La2Pd6Al (P-3m1), (10-10) surface, 9.9 Å film by DFT (r2SCAN) -> ⟨d_NN⟩ 2.574 Å, geometric slab thickness excluding atomic radii 8.233 Å, min. internuclear distance 2.434 Å
rhombohedral B18O21N4 (#155) by hybrid DFT (HSE06) -> calculated energy gap 7.08 eV
FeIr5 (Amm2) by DFT (r2SCAN) -> calculated band gap with SOC 0.00 eV
trigonal CuNb4C3Sb (#156) by DFT (r2SCAN) -> heat of formation -0.41 eV per atom
η-uranium(VI) oxide(110) surface by DFT (r2SCAN) -> surface energy per unit area 0.60 J m-2
trigonal TiLi2N2 (#164) by DFT (r2SCAN) -> energy offset between the first and second valence bands 0.00 eV
rhombohedral SnPd2Cs2 (#166) by r2SCAN+rVV10 -> mean atomic volume 41.8 Å^3/atom
BiSbOS2 (P4/nmm), +1.5% biaxial strain in the (001) plane by HSE06+D3(BJ) -> calculated smallest direct gap 0.611 eV
orthorhombic Na2B2S5 (#62) by DFT (r2SCAN) -> average on-site force constant of Na 22 N/m, average on-site force constant of B 327 N/m, average on-site force constant of S 194 N/m
Ag4(SO4)Te (P213), holes by HSE06 + spin-orbit coupling (remark: The holes are so heavy that they may hop rather than move in bands, which the calculation assumes) -> Seebeck coefficient at 900 K and a carrier concentration of 1e+18 cm⁻³ 787 μV K⁻¹, Seebeck coefficient at 900 K and a carrier concentration of 1e+19 cm⁻³ 589 μV K⁻¹, Seebeck coefficient at 900 K and a carrier concentration of 1e+20 cm⁻³ 391 μV K⁻¹, Seebeck coefficient at 900 K and a carrier concentration of 1e+21 cm⁻³ 193 μV K⁻¹
orthorhombic Ba3P3O10Cl (#29) by DFT (r2SCAN) -> lattice parameter a 14.265 Å, lattice constant b 5.607 Å, c-axis length 14.203 Å; vs observed: a = 14.277, b = 5.597, c = 14.159 Å (293 K, diffraction, on the paper's own axes)
tetragonal SnIn8(110) surface (#139), 20.4 Å slab by MS-B86bl (remark: doubtful: it includes the strain energy of another functional's geometry) -> surface energy per unit area 0.38 J m-2
hexagonal GaPd2Y (#194) by DFT (r2SCAN) -> L* 75, a* value 14, b* 15, colour coordinate C* (CIELAB) 21
monoclinic RuNd2NaO6 (#14), 300 K by DFT (r2SCAN) -> phonon frequency at 50% of cumulative κ_lat (grain size 100 nm) 61 cm⁻¹, phonon frequency at 90% of cumulative κ_lat (grain size 100 nm) 221 cm⁻¹
hexagonal LiNa2As (#194) by DFT (r2SCAN) -> E_hull 0.0 meV atom⁻¹, E_coh per atom 2.30 eV per atom, D_calc 2.47 g/cm3
tetragonal Zn3Pt4V (#123) by DFT (r2SCAN) -> worst-axis ρ_0λ 20.1 ×10⁻¹⁶ Ω m²
rhombohedral RhScSr3O6 (#167), Sc(2p) photoemission peak, reference: scandium, in space group 194 by DFT (r2SCAN) -> binding energy relative to the valence band maximum 399.38 eV, chemical shift of the core level 1.08 eV, initial-state shift -1.22 eV, core-hole screening contribution to the binding energy shift 2.30 eV
monoclinic Ru4TiZrCr2Ba6K2O24 (#12) by r2SCAN, by a search for non-collinear orders -> total magnetic moment allowing for noncollinear order 3.51 μB per formula unit
monoclinic Ba5Nb2O11(11-1) surface (#15), O-terminated, with Ba3O4 beneath, from the bulk band edges by DFT (r2SCAN) -> conduction band minimum below the vacuum level 0.37 eV
Sr2CaO3 (P-3m1), at 300 K by DFT (r2SCAN) -> median mean free path of heat-carrying phonons 40 nm, median heat-carrier speed 3.3 km/s, median τ_ph (heat carriers) 11 ps
SbO(AsO4) (P212121) by hybrid DFT (HSE06) -> calculated energy gap 3.97 eV
orthorhombic MgCl2·H2O (#62) by a hybrid's calculation of manganese's light (HSE06 ΔSCF on r2SCAN+U's structure, scaled to measurement) -> Mn²⁺ photoluminescence (PL) energy 1.816 eV
monoclinic CuLiF3 (#9) by r2SCAN+U -> E_hull 14 meV atom⁻¹, D_calc 4.10 g/cm3
rhombohedral YKO2 (#166), 300 K by DFT (r2SCAN) -> phonon frequency at 50% of cumulative κ_lat (grain size 100 nm) 118 cm⁻¹, phonon frequency at 90% of cumulative κ_lat (grain size 100 nm) 249 cm⁻¹